DFT results

Q: What does r2SCAN+rVV10 with HSE06 band edges give for I$\bar{4}$2m Cu$_2$WS$_4$(001) on P$\bar{3}$m1 Er$_2$O$_2$Se(01$\bar{1}$1) (remark: 4f levels left out)?
A: The valence offset (film less substrate) is -1.33 eV and the conduction offset (film less substrate) is -2.00 eV.

Task: estimate the MACE-MPA-0 (machine-learned potential) result for Ca1 Ge1 O6 Se1(11$\bar{2}$0) surface in No. 149 (t$_{film}$ = 4.9 Å).
Answer: surface energy 0.73 J/m²

Task: estimate the r²SCAN result for Au4 Ca1 La1 Zn2 in No. 123.
Answer: interband ε2 (3 eV) 4.2 and interband ε2 (5 eV) 6.2

Q: What does r2SCAN+U give for CrVO4-type GaPO4 in Cmcm?
A: The volume is 10.3 Å³ per atom.
In experiments on GaPO4 (P3121), the volume is 12.74 Å³/atom (293 K, diffraction).

Q: What does r2SCAN+U give for Cr1 O7 Sb1 Y2 in No. 74?
A: The mean on site force constant (Y) is 203 N/m, the mean on site force constant (Cr) is 339 N/m, the mean on site force constant (Sb) is 626 N/m and the mean on site force constant (O) is 222 N/m.

Q: What does r²SCAN give for TlC$_3$H$_2$S in No. 2?
A: The elastic constant (C24) is 1.6 GPa, the elastic constant (C25) is 1.0 GPa, the elastic constant (C26) is 0.9 GPa, the elastic constant (C34) is 6.1 GPa, the elastic constant (C35) is 4.8 GPa and the elastic constant (C36) is 1.8 GPa.

Q: What does r2SCAN+rVV10 give for Fr2K3H5 in C2/m?
A: The nearest neighbours (K–H) is 2.63 Å and the nearest neighbours (Fr–H) is 3.17 Å.

Task: estimate the r2SCAN+rVV10 result for SrMnGe in P4/nmm.
Answer: shear modulus 36.8 GPa, Young's modulus 88.4 GPa, Poisson ratio 0.20, density 5.02 g/cm³, hydrostatic bulk modulus 48.8 GPa and universal anisotropy index 0.50